crystal, space group, system, theory, remark, result, measured
Au-Zn compound AuZn4, I4/mmm, -, MACE-MPA-0 (machine-learned potential), -, lowest zone-centre optic mode frequency (negative when imaginary) 58.36 cm⁻¹, -
Cr-Co-Ir compound CrCo2Ir, Cmcm, -, r2SCAN meta-GGA, -, Im ε_inter at ħω = 3 eV 22; Im ε_inter at ħω = 5 eV 7.6, -
CoAsS, Pmn21, Cl on S's site, r²SCAN with HSE06 band edges, further charges may be stable, (+/0) charge transition level above the VBM 0.80 eV; (+/0) charge transition level below the CBM 0.02 eV, -
RbCaICl2, P4/mmm, -, r²SCAN+rVV10, -, basal-plane hole effective mass 3.8 m0; c-axis hole effective mass 0.95 m0, -
Ca-Cu-Zn compound CaCuZn, Pmma, -, r2SCAN meta-GGA, -, Vzz(Ca) -1.36 ×10²¹ V/m²; asymmetry parameter of the electric field gradient at Ca 0.24; modulus of the calcium nuclear quadrupole coupling e²Qq/h 1.34 MHz; highest zero-field quadrupole resonance frequency of the Ca nuclei 0.285 MHz; Vzz(Cu) 4.01 ×10²¹ V/m²; asymmetry parameter of the electric field gradient at Cu 0.20, -
BaTiO3 (100) [P4mm] covered by CaZrO3 (010) [Pnma], -, -, r²SCAN+rVV10, -, ideal work of separation (W_sep) 2.94 J/m^2; closest atomic contact across the interface 1.91 Å; potential step due to the interface dipole -2.13 eV, -
Cu-Ag-Au-Ga compound Cu2AgAu2Ga2, C2/m, -, r2SCAN meta-GGA, -, average QTAIM charge of Cu 0.05 e; average QTAIM charge of Ag 0.06 e; average QTAIM charge of Au -0.52 e; average QTAIM charge of Ga 0.45 e, -
HgCdO2 (100) [C2/m] covered by ScPdSb (110) [F-43m], -, -, r²SCAN+rVV10, -, ideal work of separation (W_sep) 2.01 J/m^2; closest atomic contact across the interface 1.97 Å; potential step due to the interface dipole -0.575 eV, -
titanium molybdenum arsenide (Ti2MoAs5), Cm, -, r²SCAN+rVV10, -, cell volume per atom 17.3 Å3/atom, -
Fe2AgS3, Cmce, "Cd substituting for Ag, 1 in 4", vdW-DF, -, density of states within about 0.4 eV of the Fermi energy 0.782 states/eV per atom, -
nickel silicide (NiSi), C2/m, -, PET-OMAD-S (machine-learned potential), -, bulk modulus K 181 GPa, "NiSi (Pnma): bulk modulus 165 GPa (powder, 300 K, synchrotron X-ray diffraction in a diamond anvil cell)"
chalcopyrite AgInS2, I-42d, -, r2SCAN meta-GGA, -, phonon-induced slope of Eg(T) at 300 K without thermal expansion -0.05 meV/K; electron-phonon zero-point renormalization of the band gap (fixed lattice) -61 meV; electron-phonon renormalization of the band gap at 300 K (fixed lattice) -53 meV, -